Bi
Electron affinity: 91 kJ/mol

B
Electron affinity: 27 kJ/mol

P
Electron affinity: 72 kJ/mol

Gd
Electron affinity: 20 kJ/mol

K
Electron affinity: 48 kJ/mol

Mo
Electron affinity: 72 kJ/mol